formula, symmetry, system, method, volume [Å³ per atom], experimental value
Ca₃Mg₆Sb₂PAs₃, "P31m, No. 157", -, r2SCAN meta-GGA, 24.7, -
CaPdIn₄, "Cmcm, No. 63", -, r2SCAN+rVV10, 23.2, -
ordered In₀.₅Al₀.₅P, "P4̄m2, No. 115", under 2 GPa, SCAN, 22.2, -
ordered In₀.₂Ga₀.₈P₀.₂As₀.₈, "R3m, No. 160", under 3 GPa, PET-OMat-S+D3(BJ) (machine-learned potential), 22.5, -
beta-silver gallate, -, under biaxial strain of -1% in the (100) plane, r2SCAN meta-GGA, 13.7, "unstrained AgGaO2 (Pna21): volume 13.59 Å³/atom (293 K, diffraction)"
SnZnO2, I41/amd, -, r2SCAN meta-GGA, 13.4, -
KTlH₂F₄, "I422, No. 97", -, mBEEF, 15.0, -
K₃AuSeS, "R3c, No. 161", -, DFT (PBEsol), 32.5, -
Sc₂O₃ (scandium sesquioxide), "R3̄c, No. 167", ISPIN = 1, r2SCAN meta-GGA, 11.7, Sc2O3 (Ia-3): volume 11.96 Å³/atom (diffraction)
SrHg₂Al₂, "I4/mmm, No. 139", -, MS-PBEl, 23.6, -
VZnAlGa, "I4̄m2, No. 119", "m/n superlattice, m = 1, n = 1", DFT (PBEsol), 14.0, -
U₄Ir₇Be₆, "Im3̄m, No. 229", -, r2SCAN meta-GGA, 15.2, -